| Crystal | Symmetry | Theory | Remark | Result | observed |
|---|---|---|---|---|---|
| K2H2P2O6·H2O | P2_1/c | HSE06 | - | computed Eg (direct) 6.68 eV; computed band gap in the presence of spin-orbit coupling 6.68 eV | - |
| CdAu2F8 | P4/mcc | r2SCAN | - | computed Eg (direct) 2.35 eV; computed band gap in the presence of spin-orbit coupling 2.25 eV | - |
| Rb2CrCl3F | Immm | HSE06 | - | computed Eg (direct) 3.23 eV | - |
| Ba2SrMoO6 | C2/m | HSE06 | - | computed Eg (direct) 3.66 eV; computed band gap in the presence of spin-orbit coupling 3.53 eV | - |
| Fe2VAl | Fm-3m | HSE06 | - | computed Eg (direct) 1.37 eV | - |
| Na2SrI2Br2 | C2/m | HSE06 | - | computed Eg (direct) 4.28 eV; computed band gap in the presence of spin-orbit coupling 4.00 eV; computed direct gap Eg,dir with spin-orbit coupling included 4.00 eV | - |
| Sb4Se3S3 | Pmc2_1 | HSE06 | - | computed Eg (direct) 1.60 eV; computed band gap in the presence of spin-orbit coupling 1.42 eV; computed direct gap Eg,dir with spin-orbit coupling included 1.54 eV | Sb4Se3S3 (alloy, Pnma): band gap 1.33 eV (nanostructure, optical absorption) |
| Rb2AgBi | Cmcm | HSE06 | - | computed Eg (direct) 1.42 eV; computed band gap in the presence of spin-orbit coupling 1.00 eV; computed direct gap Eg,dir with spin-orbit coupling included 1.28 eV | - |
| epsilon-InSe | - | GW (G₀W₀@r2SCAN) | - | computed Eg (direct) 1.41 eV; Z factor at the valence band edge 0.77; quasiparticle weight at the conduction band minimum 0.79; computed band gap in the presence of spin-orbit coupling 1.39 eV; computed direct gap Eg,dir with spin-orbit coupling included 1.39 eV | band gap 1.31 eV (4 K, near-band-edge photoluminescence peak) |
| Sr2VWO6 | Fm-3m | HSE06 | - | computed Eg (direct) 1.19 eV; computed band gap in the presence of spin-orbit coupling 0.85 eV | - |
| Cs5H2F3 | C2/m | HSE06 | - | computed Eg (direct) 4.49 eV; computed band gap in the presence of spin-orbit coupling 4.29 eV | - |
| SrZnPF | P4/nmm | HSE06 | - | computed Eg (direct) 1.71 eV; computed band gap in the presence of spin-orbit coupling 1.70 eV | - |
| ScPoI | Pmmn | HSE06 | - | computed Eg (direct) 1.06 eV; computed band gap in the presence of spin-orbit coupling 0.47 eV; computed direct gap Eg,dir with spin-orbit coupling included 0.54 eV | - |
| Cs2Cu2TiTe4 | C222 | HSE06 | - | computed Eg (direct) 2.03 eV; computed band gap in the presence of spin-orbit coupling 1.60 eV | - |
| Y2(CO3)3 | I2_13 | GW (G₀W₀@r2SCAN) | - | computed Eg (direct) 9.16 eV; Z factor at the valence band edge 0.80; quasiparticle weight at the conduction band minimum 0.88; computed band gap in the presence of spin-orbit coupling 9.07 eV; computed direct gap Eg,dir with spin-orbit coupling included 9.16 eV | - |
| TmCu3S3 | R-3 | r2SCAN | 4f levels left out | computed Eg (direct) 1.76 eV | - |